First-principles data

MgNiF$_6$ (space group Fm$\bar{3}$m) by DD-RSH-CAM => calculated smallest vertical gap relative to the band gap E$_g$, both from DD-RSH-CAM 0.00 eV
C12H22Br2MgN10O6 (space group P-1) by r2SCAN+rVV10 => bulk modulus under hydrostatic loading 14.4 GPa
C$_5$H$_8$N$_{10}$ (space group P2$_1$) by r2SCAN+rVV10 => volume per atom 9.8 Å³ per atom; vs experimental value: volume 10.50 Å³/atom (200 K, diffraction)
melt-quenched amorphous Al$_2$O$_3$, La substituting for Al (La$_{\mathrm{Al}}$), mean of the individual site values by HSE06 (remark: this method failed its lab check; a learned potential made the glass; the carrier often lies away from the defect) => ε(0/+) − E$_v$ 0.55 eV, E$_c$ − ε(0/+) 4.91 eV
CrRh$_4$RuAl$_2$ (space group P4/mmm) by SevenNet-l3i5 (machine-learned potential) => bulk elastic modulus 202 GPa
AuSbAs (space group P2$_1$3) by r2SCAN+rVV10 => formation energy -0.02 eV atom⁻¹
olivine magnesium orthosilicate by r2SCAN => phonon mean-free-path at a normalised accumulated thermal conductivity of 0.5 at 300 K (Peierls–Boltzmann equation, r²SCAN) 29.7 nm, proportion of heat-carrying phonon scattering due to four-phonon interactions in an r2SCAN BTE calculation at 300 K 4.0 %
C$_{10}$H$_9$N$_3$O$_4$ (space group P$\bar{1}$) by HSE06 => calculated minimum vertical gap between the valence and conduction bands 3.34 eV, calculated band gap in the presence of spin-orbit coupling 3.34 eV
GaV$_2$O$_5$ (space group P$\bar{1}$) by r2SCAN+U => modulus of rigidity (G) 91 GPa, Young's modulus 239 GPa
KHfS2F (space group P21/m) by r2SCAN => E above hull 0.0 meV/atom, atomisation energy per atom 5.20 eV atom⁻¹, crystallographic density D$_x$ 4.35 g/cm³, E$_{form}$ (SOC) -2.400 eV atom⁻¹
Nb2WB6 (space group R-3m) by PBEsol+DMFT => largest lasting magnetic moment of any d shell in the paramagnetic regime 0.088 μB, largest instantaneous d-shell magnetic moment 1.677 μB, ratio of the quasiparticle effective mass to the band mass 1.040
type K europium disilicate by r2SCAN => m$_e$* at 3° from a 28 mₑ